| Compound | Space group | Case | observed | Method | Remark | Result |
|---|---|---|---|---|---|---|
| Y2PtCu | Fm-3m, #225 | - | - | LDA | - | formation energy from the elements -0.74 eV atom⁻¹ |
| K2NiF4-type Sr2HfO4 | - | positive charge carriers (holes) | - | HSE06 + SOC | - | Seebeck coefficient (1e+18 cm⁻³ doping, 600 K) 747 μV/K; Seebeck coefficient (1e+19 cm⁻³ doping, 600 K) 549 μV/K; Seebeck coefficient (1e+20 cm⁻³ doping, 600 K) 352 μV/K; Seebeck coefficient (1e+21 cm⁻³ doping, 600 K) 173 μV/K |
| Ni2CuAl | I-4m2 | - | Ni2CuAl (alloy, Pm-3m): formation enthalpy = -155.6 kJ/mol (high-temperature direct reaction calorimetry) | PET-OMat-S (machine-learned potential) | - | formation energy from the elements -0.33 eV atom⁻¹ |
| ZrTiC2 | R-3m, #166 | - | - | r2SCAN | - | interband part of Im ε(ω) at a photon energy of 0.5 eV 33; interband part of Im ε(ω) at a photon energy of 0.75 eV 33; interband part of Im ε(ω) at a photon energy of 1 eV 26; interband part of Im ε(ω) at a photon energy of 1.25 eV 21; interband part of Im ε(ω) at a photon energy of 1.5 eV 18; interband part of Im ε(ω) at a photon energy of 2 eV 16 |
| Ba3As | R-3m | (11-20) surface, 9.2 Å film | - | PBEsol | - | WF 2.34 eV |
| Y3Pd2 | R-3 | - | - | r2SCAN | metallic, and in good metals electrons carry most of the heat | electron thermal conductivity k_e at 300 K (WF law) 3.1 W m-1 K-1; Pugh's ratio B/G 7.72; longitudinal sound velocity 3.58 km s⁻¹; shear-wave speed c_s 1.19 km s⁻¹; average speed of sound 1.35 km s⁻¹; θ_Debye 139 K; lower limit of lattice thermal conductivity 0.39 W m-1 K-1 |
| In2Ta3S6 | R32, #155 | - | - | r2SCAN | - | calculated E_g (with SOC) 0.00 eV |
| Cu3PSe3S | Cm | Cr on Cu's site, site 4b at 0.02 0.26 0.53, in the growth that favours it most | - | r²SCAN with HSE06 band edges | - | defect formation energy with E_F halfway between the VBM and CBM 1.90 eV |
| GeAlSbSe | P3m1, #156 | - | - | r²SCAN+D3(BJ) | - | min. optical phonon freq. at Γ (imag. as negative) 56.40 cm⁻¹ |
| MgPd4Sb | C2/m, #12 | - | - | r2SCAN | - | V_zz(Mg) 0.95 ×10²¹ V/m²; asymmetry parameter of the electric field gradient at Mg 0.53; abs(C_Q) for Mg 4.55 MHz; highest-frequency Mg NQR line 1.30 MHz; V_zz(Sb) -4.00 ×10²¹ V/m²; asymmetry parameter of the electric field gradient at Sb 0.19 |
| cadmium chromate (CdCrO4) | C2/m, #12 | - | CdCrO4 (orthorhombic, Cmcm): density = 4.5 g/cm³ (298 K) | r2SCAN | - | energy above the ground-state hull 15 meV per atom; cohesive energy (E_coh) 4.35 eV atom⁻¹; mass per unit volume 4.33 g/cm^3 |
| Hf2Zn | I4/mmm, #139 | (116)-oriented surface | - | r2SCAN | - | WF 3.57 eV |
| amorphous Ge34Ga21Se45 | - | - | - | r²SCAN+rVV10 | a learned potential made the glass | mass density ρ_m 4.940 g/cm^3; elastic modulus 46.396 GPa; mean coordination number (MCN) 3.317; mean nearest-neighbour bond distance 2.478 Å; formation energy E_f -0.276 eV atom⁻¹ |
| Mn2ZnGa | Fm-3m, #225 | - | - | LDA | - | average DOS within approximately ±0.4 eV of the Fermi level 0.787 states/eV per atom; spin polarization near E_F -54.85 %; max. atomic spin moment m_s 2.185 μ_B |
| KCeSiSe4 | P21, #4 | - | - | r²SCAN+rVV10 | - | local magnetic moment on Ce 1.01 μ_B |
| V4O9 | Pnma | - | - | r2SCAN | - | formation energy from the elements -2.55 eV atom⁻¹ |
| Sr2YAg5S6 | C2/m | interstitial H | - | r²SCAN with HSE06 band edges | - | no-phonon line energy for hole trapping by the defect in charge state -1 1.26 eV; relaxation energy E_rel (hole capture, initial charge -1) 0.35 eV; average phonon energy for hole capture in charge state -1 33 meV; Huang–Rhys factor (lower bound) for hole capture in the -1 charge state 10.6; classical barrier ΔE_b for non-radiative hole capture in the -1 charge state 0.61 eV; emission maximum assuming radiative hole capture by a center of charge -1 0.91 eV |
| LiZrIrSn | F-43m, #216 | - | - | LDA | - | volume 16.1 Å^3/atom |
| Ag2Cu4Al | R3m, #160 | - | - | BLYP | - | average DOS within approximately ±0.4 eV of the Fermi level 0.286 states/eV per atom |
| Y2O2BrI | P4mm, #99 | - | - | MS0 | doubtful | hole effective mass (harmonic mean over directions) 0.736 m_e |
| CaWO4 | I41/a | - | volume = 13.04 Å³/atom (298 K, diffraction) | PBEsol | - | volume 12.8 Å^3/atom |
| Na7AgPd4Te7Se | Cm | - | - | r²SCAN+rVV10 | - | magnetic moment 0.00 μB per atom |
| BaLaFeO4 | I4mm, #107 | - | - | HSE06 | - | calculated bandgap energy 3.49 eV |
| Mg3Hf2In3 | Pmmm, #47 | - | - | r2SCAN | - | magnetic moment 0.00 μB per atom |
| Ca3SbAs | Pmmn, #59 | electron transport | - | HSE06 + SOC | - | (S²σ/τ)_max at T = 300 K 13 ×10¹⁰ W/(m K² s); (S²σ/τ)_max at T = 600 K 34 ×10¹⁰ W/(m K² s); (S²σ/τ)_max at T = 900 K 52 ×10¹⁰ W/(m K² s) |
| amorphous CoB (atomic ratio Co:B = 81:19) | - | - | - | r2SCAN | a learned potential made the glass | dens. 8.41 g/cm^3 |
| cubic gallium(III) phosphide | - | Zn_Ga-H_i pair | - | r2SCAN | - | metastable (-2/-1) defect level above the top of the valence band 1.17 eV |
| CsRhIrSb2 | I-4m2, #119 | - | - | r²SCAN+rVV10 | - | lightness (L*) 72; a* value -4; CIE b* 6; CIE 1976 a,b chroma 7 |
| Sr2Au3Al5 | Ibam, #72 | - | - | r2SCAN | - | reflectance at 450 nm 48 %; reflectance at 550 nm 62 %; reflectance at 633 nm 62 %; reflectance at 650 nm 63 % |
| Sc2(HPO3)3 | P63/m, #176 | - | - | r2SCAN | - | Sc root mean square displacement (1D RMSD) at 298 K 0.114 Å; H root mean square displacement (1D RMSD) at 298 K 0.190 Å; P root mean square displacement (1D RMSD) at 298 K 0.110 Å; O root mean square displacement (1D RMSD) at 298 K 0.144 Å |
| Nb3V2N6 | P63/mcm | - | - | r2SCAN | - | volume 10.3 Å^3/atom |
| LiCuSc2S4 | I-42m, #121 | - | - | optB88-vdW | - | min. optical phonon freq. at Γ (imag. as negative) 70.10 cm⁻¹ |